First-principles data

Formula; Symmetry; Case; Theory; Volume [Å³/atom]; observed
TaMnFeSn; F-43m; -; DFT-r2SCAN; 15.2; -
tetragonal Hg1 Ru1 Zr2; P4/mmm; -; optB86b-vdW; 19.3; -
orthorhombic MgZn2Br6·6H2O; Immm; -; r²SCAN+rVV10; 15.1; -
cubic Be1 O4 Rh2; Fd-3m; -; DFT-HSE06; 9.4; -
PbY2Te4; R-3m; -; r²SCAN+rVV10; 34.7; -
tetragonal Cr1 Mn4 Nb5; P4/mmm; -; PET-OMat-S (machine-learned potential); 14.6; -
monoclinic Fe1 Hf1 Zr1; C2/m; -; DFT-r2SCAN; 18.8; -
rhombohedral Co8 Hf1 Sc3; R3m; -; DFT-r2SCAN; 13.6; -
orthorhombic Cs2 Pd3 Se4; Fmmm; -; DFT-HSE06; 30.2; -
Heusler Pd2TiSn; Fm-3m; -; optB88-vdW; 16.8; -
rhombohedral C4 Hf5 O1; R-3m; [11-20] axis strained uniaxially by -3%; DFT-r2SCAN; 12.2; -
monoclinic Bi2 O4 Sr1; C2/m; [001] axis strained uniaxially by -1%; HSE06+D3(BJ); 17.1; -
cubic I6 Rb2 Ru1; Fm-3m; -; DFT-r2SCAN; 40.2; -
monoclinic Ba3 Ga2 O8 Sc1; C2/m; -; DFT-r2SCAN; 15.5; -
monoclinic Ba1 Ca3 Ge4 O12; Pm; -; DFT-PBEsol; 10.8; -
orthorhombic Ba1 F11 Np2; Ibam; -; DFT-r2SCAN; 19.7; -
tetragonal Al1 Cu8; I4/mmm; -; DFT-r2SCAN; 11.7; -
PbTe; P63/mmc; +2% uniaxial strain along [0001]; DFT-PBEsol; 34.1; unstrained PbTe (Fm-3m): volume 33.60 Å³/atom (diffraction)
tetragonal As1 Ta1 Y1; I4/mmm; -; DFT (LDA); 19.5; -
rhombohedral Au1 Ba2 Ir1; R3m; biaxial ε_∥ = -1.2%, (0001) plane; DFT-PBEsol; 36.5; -
alamosite (lead metasilicate); -; -; PBE+D3; 15.0; volume 14.93 Å³/atom (diffraction)
C54 TiSi2; Fddd; -; r²SCAN+rVV10; 13.9; volume 14.14 Å³/atom (diffraction)
monoclinic Cs1 K1 Se3 Ti1; C2/m; -; r²SCAN+rVV10; 34.4; -
tetragonal Cr2 Rh3; I4/mmm; -; DFT-r2SCAN; 13.5; -